{"formula": "hexagonal ZnHg2Mg3Gd3", "sg": "P-62m", "case": "155Gd Mössbauer spectrum", "xc": "r2SCAN", "gadolinium isomer shift δ_IS (rel. to source in SmPd3 matrix) [mm/s]": 0.37, "electric field gradient asymmetry η at the gadolinium nucleus": 0.51}
{"formula": "(001) calcium ferrite-type Al2MgO4 surface", "sg": "Pnma", "case": "O-terminated, with O and Mg beneath", "xc": "r2SCAN", "surface relaxation Δz of the outer O atoms (relative to the slab center, outward positive) [Å]": -0.18}
{"formula": "C13H17NOS", "sg": "P-1", "xc": "r²SCAN with spin–orbit coupling", "VB spin splitting [meV]": 0.00, "linear spin-splitting coefficient for holes [eV Å]": 0.00, "spin-orbit-induced spin splitting in the conduction band [meV]": 0.00, "conduction-band spin-splitting constant α [eV Å]": 0.00}
{"formula": "monoclinic In2RhCa3", "sg": "C2/c", "xc": "r2SCAN", "cell volume per atom [Å3/atom]": 27.0}
{"formula": "tetragonal Al6Rh4ReMn", "sg": "I4/mmm", "xc": "revTPSS", "D(E) averaged from about 0.4 eV below to about 0.4 eV above E_F [states/eV per atom]": 0.362, "spin polarisation of the electronic states near the Fermi level [%]": -27.01, "maximum atom-resolved spin moment [μ_B]": 2.861}
{"formula": "tetragonal ZnMgO2", "sg": "I4_1/amd", "case": "-2.4% strain along the [001] axis, no transverse cell relaxation", "xc": "WC", "computed direct band gap [eV]": 3.368, "measured": "ZnMgO2 (alloy, P63mc): band gap = 4.5 eV (film)"}
{"formula": "Ir2ZnB2", "sg": "I4/mmm", "case": "holes", "xc": "r²SCAN with spin–orbit coupling", "remark": "The undoped crystal's own electrons and holes change the coefficient by 10 μV/K or more up to 10²¹ per cm³ at 300 K, up to 10²¹ at 600 K and up to 10²¹ at 900 K, and the second set's often at heavier doping and lower temperature too. Those values hang on the overlap, and on giving electrons and holes the same relaxation time. r2SCAN can close a real gap. HSE06 gives these bands no gap", "Seebeck coefficient at 900 K and a carrier concentration of 1e+18 cm⁻³ [μV/K]": 7, "Seebeck coefficient at 900 K and a carrier concentration of 1e+19 cm⁻³ [μV/K]": 8, "Seebeck coefficient at 900 K and a carrier concentration of 1e+20 cm⁻³ [μV/K]": 9, "Seebeck coefficient at 900 K and a carrier concentration of 1e+21 cm⁻³ [μV/K]": 23}
{"formula": "orthorhombic Pb4O2F2IBr", "sg": "Cmm2", "xc": "SevenNet-0+D3(BJ) (machine-learned potential)", "E_f [eV/atom]": -1.58}
{"formula": "MoSeS/phosphorene bilayer", "xc": "r²SCAN+rVV10 with HSE06 band edges", "ΔE_c (MoSeS relative to phosphorene) [eV]": -0.494}
{"formula": "monoclinic Hg5Cs2", "sg": "C2/m", "xc": "r2SCAN", "intraband plasma frequency [eV]": 2.68, "root mean square (RMS) electron velocity on the Fermi surface [×10⁵ m/s]": 4.94, "bulk resistivity × electron mean free path [×10⁻¹⁶ Ω m²]": 36.3, "plasma frequency along the direction where it is lowest [eV]": 2.25, "max. plasma freq. [eV]": 3.32, "ρλ product along the best axis [×10⁻¹⁶ Ω m²]": 25.1}
{"formula": "triclinic C20H24Br2N8O6S2", "sg": "P-1", "xc": "r²SCAN+rVV10", "electron effective mass at 5° from the a axis [m₀]": 6.4}
{"formula": "monoclinic BiZnAu2", "sg": "P2_1/m", "xc": "r2SCAN", "Au-5d N(E_F) per eV per Au atom": 0.071, "Zn-3d N(E_F) per eV per Zn atom": 0.006, "Bi-6s N(E_F) per eV per Bi atom": 0.020, "Bi-6p N(E_F) per eV per Bi atom": 0.51}
{"formula": "trigonal CdPmTlCl6", "sg": "P-31c", "xc": "r²SCAN+rVV10", "electron effective mass [m₀]": 0.85}
{"formula": "orthorhombic SrSnO3", "sg": "Pnma", "case": "interstitial Sn, in the growth that favours it most", "xc": "r²SCAN with HSE06 band edges", "remark": "further charges may be stable", "ΔH_f (E_F = E_VBM + E_g/2) [eV]": 3.57}
{"formula": "I41md NbP(101) on Cmcm Ta3N5(001)", "xc": "r²SCAN+rVV10", "shortest interfacial contact distance [Å]": 1.68, "interface dipole Δ [eV]": 1.25}
{"formula": "rhombohedral Cs3RbPb5PoC4O12F4", "sg": "R3m", "xc": "PBE0", "cell volume per atom [Å3/atom]": 19.7}
{"formula": "(0001) corundum-type In2S3 surface", "xc": "r2SCAN", "r2SCAN molecular adsorption energy of CH4 [eV]": -0.07}
{"formula": "monoclinic Ga2Mg2BaN4", "sg": "Cm", "xc": "r2SCAN", "electron effective mass along [010] [m₀]": 0.24, "electron effective mass at 8° from the a axis [m₀]": 0.26, "electron effective mass at 8° from c* [m₀]": 0.28}
{"formula": "amorphous Ti61Ge22Nb17 oxide", "xc": "r²SCAN with HSE06's shift", "remark": "a learned potential made the glass", "computed Tauc band gap [eV]": 4.186, "n at 633 nm": 2.189}
{"formula": "orthorhombic Nb2SbO7F", "sg": "Cmmm", "xc": "HSE06+BSE", "n at 589 nm including e–h interaction": 2.352}
{"formula": "tetragonal Zn3IrSc4", "sg": "P4/mmm", "xc": "r2SCAN", "ρλ along the worst axis [×10⁻¹⁶ Ω m²]": 16.7}
{"formula": "Sr2CoGe", "sg": "R3m", "xc": "r2SCAN", "cell volume per atom [Å3/atom]": 30.9}
{"formula": "monoclinic Zn6PdMg", "sg": "C2/m", "xc": "r2SCAN", "principal EFG component V_zz at the Mg site [×10²¹ V/m²]": -1.22, "electric field gradient asymmetry η at the magnesium nucleus": 0.12, "Mg quadrupolar coupling constant C_Q (absolute value) [MHz]": 5.87, "highest-frequency Mg NQR line [MHz]": 1.76, "principal EFG component V_zz at the Pd site [×10²¹ V/m²]": 3.60, "electric field gradient asymmetry η at the palladium nucleus": 0.24}
{"formula": "InVO4", "sg": "I41/a", "xc": "r2SCAN", "density [g cm⁻³]": 5.81, "ΔE vs. competing phases [meV per atom]": 48, "atomisation energy per atom [eV/atom]": 5.29, "measured": "InVO4 (phase not stated): density = 4.61 g/cm³ (crystalline phase)"}